According to revTPSS, δ′-LiAl₃ (Pm3̄m) (lattice fixed to that of ScAl₃) has a calculated band gap of 0.00 eV.
At the LDA+U level, Mg12Zn4Te15I (R3m) (remark: doubtful) shows a maximum local spin moment of 0.000 μ_B.
According to r²SCAN, Cs2SiCl6 (Fm-3m) has a cell volume per atom of 30.2 Å^3/atom.
According to r²SCAN, the L10 TaIr (101) surface has a surface energy per unit area of 2.45 J/m2.
According to r²SCAN, Cs2AgHgF6 (I4/mmm) has a largest atom-resolved magnetic moment of 0.52 μ_B, a saturation magnetic polarisation Js of 0.00 T and an energetic preference for ferromagnetism over the lowest-lying alternative ordering of -4 meV per magnetic atom.
According to GGA-PBEsol, ZrGeSi (Cmcm) has a density ρ of 6.22 g/cm^3 and a total DOS at the Fermi energy of 0.22 per eV per atom.
At the LAK level, Pb₂OSe (P4̄m2) shows an electron band mass of 0.13 m₀.
According to the Hubbard-I limit (on PBEsol, with multiplets scaled to measurement), CeNi₅As₃ (Cmcm) has a f-ion valence in the Hubbard-I approximation of 3 and a valence-band-to-f charge-transfer energy in the Hubbard-I approximation of 3.5 eV.
At the r²SCAN level, Cs₂As₄O₇ (C2) shows a cell volume per atom of 21.3 Å^3/atom.
According to r2SCAN+U, La₂Ni₂O₅ (C2/c) has a formation energy per atom of -2.55 eV per atom.
At the PBE+D3(BJ) level, a 2D slab of stibnite Sb₂S₃ (Pnma) (2-layer) shows a cleavage energy Ecl of 0.58 J/m2.
According to r²SCAN, LaIrGe₃ (I4mm) has a formation energy per atom of -0.77 eV per atom.
At the LDA level, Cs₂UZrO₆ (Fm3̄m) shows a cell volume per atom of 15.2 Å^3/atom.
At the r²SCAN level, Zr₂AlSi (Amm2) shows a formation energy per atom of -0.78 eV per atom.
According to r²SCAN, the BaPtSn₃ (100) surface (I4mm) has a surface energy per unit area of 0.62 J/m2.
According to learned potential, on a structure that it relaxed and DFT didn't, the SmNiBi₂ (001) surface (P4/nmm) has an E_ads(C) from an ML potential on its own relaxed geometry without DFT relaxation of 3.76 eV, an E_ads of CH₃ (MLIP energy and geometry, no DFT relaxation) of 0.82 eV and a MLIP adsorption energy of C relative to that of CH₃ (MLIP-relaxed structure, no DFT relaxation) of 2.94 eV.
At the r²SCAN level, Ca₃La₃(BO₃)₅ (P6₃mc) shows a net magnetic moment μ of 0.00 Bohr magnetons per atom.
According to strained cells' stresses (r2SCAN+rVV10), Cs₂LiBiBr₆ (Fm3̄m) (temperature: 300, bands: hse06, carriers: holes, doping: 19) has a longitudinal modulus M passed to AMSET of 37 GPa.
According to r2SCAN+U, LiMn₂O₄ (Pm) has a density ρ of 4.41 g/cm^3. Measurements on LiMn2O4 (spinel, Fd-3m) find a density of 4.1 g/cm³.
According to PBEsol+DMFT at 600 K, MoF₃ (R3̄c) (double counting: following, kelvin: 600) has a magnetic-ion PDOS normalized to the total DOS at the poorer DMFT gap edge (0 when the gap is absent or determined by a wide band) of 90 %.
At the GGA-PBE level, A15 Mo₃Be shows a formation energy per atom of 0.00 eV per atom.
At the rev-vdW-DF2 level, Hf₆OsTe₂ (P6̄2m) shows a density ρ of 13.39 g/cm^3, a signed distance to the hull of all other phases (positive above) of 42 meV atom⁻¹ and a total DOS at the Fermi energy of 0.57 per eV per atom.
At the Boltzmann equation in PBEsol level, ThGeO₄ (I4₁/amd) shows an average lattice thermal conductivity at 600 K (PBEsol) of 5.09 W m-1 K-1.
At the RPBE+D3 level, zinc-blende InP (F-43m) shows a harmonic mean of the directional hole effective masses of 0.127 m₀. Experimentally, InP (F-43m) has a hole mass of 0.4 m_e (298 K).